## ilmenite-type ZnMnO3
r2SCAN+U results
shear modulus: 63.2 GPa
Young's modulus: 171 GPa
Poisson ratio: 0.35
density: 5.72 g/cm³
hydrostatic bulk modulus: 190 GPa
universal anisotropy index: 2.1

## anatase-type zirconia [I4_1/amd], external pressure of 4 GPa
N12 results
volume: 13.7 Å³/atom
observed: ZrO2 (P21/c) at ambient pressure: volume 11.73 Å³/atom (298 K, diffraction)

## U-Pu-Fe-Ru compound UPuFeRu [F-43m]
r2SCAN meta-GGA results
states at Fermi level with spin-orbit coupling: 1.06 per eV per atom

## Y3Rh9In3Si2 [P-62m]
r2SCAN meta-GGA results
remark: metallic, and in good metals electrons carry most of the heat
bulk over shear modulus: 2.52
longitudinal sound speed: 5.12 km/s
transverse sound speed: 2.61 km/s
mean sound speed: 2.92 km/s
Debye temperature: 339 K
minimum lattice thermal conductivity: 0.87 W/(m K)